First-principles data

HfTiN in Cmmm, 1 + 1 superlattice / PW91 / calculated VBM–CBM gap: 0.00 eV
ordered Sn0.875Si0.125 in #215 / PBE / cell volume per atom: 34.2 Å3/atom
BN: monolayer hexagonal BN with 1 B, 1 F and 1 O added, and 2 N removed, structure 792fed / PBEsol / total energy change from the initial state: 0.50 eV
ordered Ga2Ge0.5Si0.5Te in #82 / r²SCAN / formation enthalpy: -0.22 eV per atom
Ba3K2Se6 in #25 / r²SCAN+rVV10 / cell volume per atom: 34.2 Å3/atom
PtHgSe3 in #148 / GLLB-SC / calculated GLLB-SC band gap: 0.92 eV
scheelite-type cerium(IV) germanate / r²SCAN+rVV10 / magnetization M: 0.00 μB/atom
hexagonal magnesium diboride, -1.6% uniaxial strain along [0001] / PBEsol / phonon-limited basal-plane resistivity at 300 K: 5.656 micro-ohm cm / phonon-induced electrical resistivity in the c direction at 300 K: 4.772 micro-ohm cm / electron-phonon coupling strength λ: 0.577 / electron MFP at 300 K: 20.95 nm; vs measured: unstrained MgB2 (AlB2 type, P6/mmm): resistivity = 10 μΩ cm (300 K, clean sample); unstrained MgB2 (P6/mmm): resistivity = 16 μΩ cm (single crystal, 270 K, approximate), electron–phonon coupling constant = 0.9 (by McMillan's formula, from measured Tc and average phonon energy, mu* = 0.1 assumed)
AlB2-type scandium diboride in #191 / r²SCAN / cell volume per atom: 10.1 Å3/atom; vs measured: volume = 10.08 Å³/atom (diffraction)
beta-molybdenum ditelluride, two-dimensional structure, 2 layers / PBE+D3(BJ) / energy of cleavage: 0.62 J m-2
CsCrS2O8 in #12 / r²SCAN+U / volumetric mass density: 3.46 g cm⁻³
NaReGe4 in I4/mcm / r²SCAN / incompressibility: 55 GPa